Simulation summary

Calculations on Co2 Ni1 in I41/amd with GGA-PBEsol yield a volume of 10.4 A^3/atom.
Calculations on Al on the Zr site in ordered Hf0.875Zr0.125O2 in P1 with DD-RSH-CAM yield a (+/-) transition level above the valence band of 1.99 eV and a (+/-) transition level below the conduction band of 4.96 eV.
Calculations on ordered Sr0.5Ca0.5Ga2O4 in Imm2 (at 300 K) with r²SCAN yield a lattice thermal conductivity along the a axis of 1.7 W/(m K), a κL,b of 1.5 W/(m K) and a κ_lat (c axis) of 1.7 W/(m K).
With HSE06+SOC, we obtain for mobile holes (h⁺) in Ba4 O1 Sn2 in P21/m a maximum S²σ/τ at 300 K of 2.8 ×10¹⁰ W/(m K² s), a maximum S²σ/τ at 600 K of 4.5 ×10¹⁰ W/(m K² s) and a maximum S²σ/τ at 900 K of 4.6 ×10¹⁰ W/(m K² s).
With r²SCAN, we obtain for Au8 Cu2 Hf1 in C2/m a mean Bader atomic volume of hafnium of 12.4 Å3, a mean Bader atomic volume of copper of 11.4 Å3 and a mean Bader atomic volume of gold of 18.5 Å3.
Calculations on Fm-3m ZrN(100) on Pca21 ZrO2(100) with r2SCAN+rVV10 with HSE06 band edges (remark: this method failed a lab check: a barrier's change between two metals on one substrate) yield an n-type Schottky barrier height of 0.96 eV and a p-type Schottky barrier height of 4.54 eV.
Calculations on C6 Cs2 N9 Na1 in P63/m with r²SCAN yield a bulk/shear modulus ratio of 2.55, a P-wave velocity VP of 3.09 km/s, a transverse acoustic velocity of 1.57 km/s, a mean sound speed of 1.76 km/s, a Debye temperature of 202 K and a κ_min of 0.52 W/(m K).
With AMSET without the carriers' screening of phonons (r2SCAN's bands fitted to HSE06's, with spin-orbit coupling), we obtain for Bi1 In3 S6 in P21/m a ratio of POP to total scattering rate for holes in the pristine crystal at T = 900 K of 97 %, an AMSET peak σS² along the most favorable axis divided by σS² along the least favorable axis at equal p-type doping and 900 K of 12.3, a doping-optimised p-type AMSET power factor along the most favourable axis at 900 K of 3.9 μW/(cm K²), an electrical conductivity σ computed with AMSET for 10¹⁹ cm⁻³ hole doping at 900 K of 1 S/cm and a hole mobility at p = 10¹⁹ cm⁻³ and 900 K (AMSET) of 0.0 cm²/Vs.
Calculations on Ca2 Li1 N1 S1 in P4/mmm with r²SCAN yield a calculated E_gap of 1.38 eV.
Calculations on Cd1 Cs2 F6 Rb1 in Fm-3m with r²SCAN yield a volume magnetization μ0M of 0.055 T and a spin polarization at the Fermi level of -100 %.
With r²SCAN, we obtain for Bi2Ga2Al2O9 in Pbam a 1D u_rms(Bi) at 0 K of 0.031 Å, a 1D u_rms(Ga) at 0 K of 0.036 Å, a 1D u_rms(Al) at 0 K of 0.042 Å and a 1D u_rms(O) at 0 K of 0.055 Å.
With r2SCAN+U, we obtain for wolframite-type iron vanadate in P2/c a maximum local moment m_max of 3.91 μB, a volume magnetization μ0M of 0.00 T and an energy gain of the FM state over the most stable alternative spin configuration of -28 meV per magnetic atom. Experimentally, FeVO4 (P-1) has an ordered moment of 4.51 μB (for Fe, the largest of three sites, along the ellipse's major axis, at 2 K, by neutron diffraction).